## AgCrHfS<sub>4</sub> (Imma, #74)
r²SCAN results
band centre from the valence band top (filled shells, S 3p): -3.17 eV

## FrFeCl<sub>3</sub> (C2/c, #15)
r²SCAN+U+rVV10 results
energy above hull: 0.0 meV/atom
density: 4.60 g/cm³
formation energy with spin-orbit coupling: -1.706 eV/atom

## SrGaAlTe<sub>4</sub> (P4/nbm, #125)
HSE06 results
calculated smallest direct gap: 1.655 eV

## Pd<sub>6</sub>ZnSb<sub>2</sub> (P-62m, #189)
r²SCAN results
quadrupole coupling size (Sb): 194 MHz
highest NQR line (Sb): 58.3 MHz

## NiSi2 (Fm-3m)
optB88-vdW results
density of states within about 0.2 eV of the Fermi level: 0.304 states/eV per atom
mean Fermi velocity: 7.148 10⁵ m/s

## MgGeO<sub>3</sub> (P2<sub>1</sub>/m, #11), under biaxial strain of +3.6% in the (001) plane
r²SCAN+D3(BJ) results
calculated band gap: 3.5 eV
measured: unstrained MgGeO3 (Pbca): optical gap = 5.68 eV (polycrystal, 295 K, diffuse reflectance)

## CuNi<sub>2</sub>Co<sub>3</sub> (P4/mmm, #123)
HSE06 results
volume: 12 Å³ per atom

## K<sub>3</sub>PaSi<sub>2</sub>O<sub>8</sub> (P-3m1, #164)
r²SCAN shifted to the HSE06 gap results
onset of direct absorption at 1 per μm: 4.85 eV
calculated onset above band gap: 0.54 eV
onset of direct absorption at 10 per μm: 4.90 eV
direct absorption at 589 nm: 0.00 per μm
efficiency of an ideal solar cell 0.5 μm thick by direct absorption: 0.0 %

## YMgIn (P-62m)
r²SCAN results
nearest neighbours (Mg–In): 2.92 Å
nearest neighbours (Y–In): 3.23 Å

## LaScPt<sub>2</sub>Sn<sub>2</sub> (P-3m1, #164)
r²SCAN results
quadrupole coupling size (Sc): 11.4 MHz
highest NQR line (Sc): 2.45 MHz
field gradient Vzz (Sn): 14.4 ×10²¹ V/m²
field gradient's asymmetry (Sn): 0.00

## C<sub>11</sub>H<sub>10</sub>O<sub>4</sub> (P-1, #2)
r²SCAN+rVV10 results
distance to the next valence band: 0.23 eV

## MgPd4Ag4 (I4/mmm)
r²SCAN results
volume: 16 Å³ per atom

## HfS<sub>2</sub> (P2<sub>1</sub>/m, #11), conduction-band electrons
r²SCAN with spin–orbit coupling results
highest power factor over relaxation time (300 K): 9.3 ×10¹⁰ W/(m K² s)
highest power factor over relaxation time (600 K): 27 ×10¹⁰ W/(m K² s)
highest power factor over relaxation time (900 K): 46 ×10¹⁰ W/(m K² s)

## Sr2Ti2As2OF2 (I4/mmm)
r²SCAN results
thermal expansion at 300 K (a): 9.6 ppm/K
thermal expansion at 300 K (b): 9.6 ppm/K
thermal expansion at 300 K (c): 13.2 ppm/K

## WO(PO<sub>4</sub>) (Fddd, #70)
r²SCAN+U results
energy above hull: 77 meV/atom
density: 5.56 g/cm³

## CoRhIn<sub>4</sub> (Pmmm, #47), superlattice with a 1 + 1 repeat
SevenNet-0 (machine-learned potential) results
formation energy: -0.2 eV per atom

## LiGdSe2 (R-3m)
r²SCAN results
nearest neighbours (Li–Se): 2.86 Å
nearest neighbours (Gd–Se): 2.89 Å

## YMoN2 (Pnma)
r²SCAN results
elastic constant (C11): 489 GPa
elastic constant (C12): 100 GPa
elastic constant (C13): 94.8 GPa
elastic constant (C22): 435 GPa
elastic constant (C23): 126 GPa
elastic constant (C33): 459 GPa

## CaTe<sub>2</sub>O<sub>5</sub> (P2<sub>1</sub>/c, #14), hole carriers
r²SCAN with spin–orbit coupling results
remark: The holes are so heavy that they may hop rather than move in bands, which the calculation assumes
highest power factor over relaxation time (300 K): 5.7 ×10¹⁰ W/(m K² s)

## Tl2Hg3S4 (C2/c)
r²SCAN+rVV10 shifted to the HSE06 gap results
calculated onset above band gap: 0.14 eV
onset of direct absorption at 10 per μm: 2.72 eV
direct absorption at 589 nm: 0.00 per μm
efficiency of an ideal solar cell 0.5 μm thick by direct absorption: 12.7 %

## Mo<sub>2</sub>O<sub>3</sub>(100) (Pbcn, #60), on: cation
r²SCAN+U results
adsorption energy of CO on a metal or metalloid ion: -1.19 eV
adsorption energy of H2O on a metal or metalloid ion: -1.30 eV
adsorption energy of CO on a metal or metalloid ion less that of H2O: 0.11 eV

## ThAu<sub>2</sub> (P6/mmm, #191)
PBEsol with spin–orbit coupling results
plasma energy: 4.5 eV
root mean square Fermi speed: 0.57 ×10⁶ m/s
coupling weighted logarithmic mean phonon energy: 7.8 meV
coupling weighted root mean square phonon energy: 9.4 meV
lambda times mean square phonon energy: 33 meV²
phonon energy below which half of lambda lies: 9.2 meV

## SrLiSb (P-6m2, #187)
PET-OMat-S (machine-learned potential) results
lowest optical phonon at the zone centre (negative if imaginary): 78.49 cm⁻¹

## Y<sub>3</sub>InN (Pm-3m, #221)
PBEsol results
remark: doubtful: two programs disagree under PBEsol
volume: 22 Å³ per atom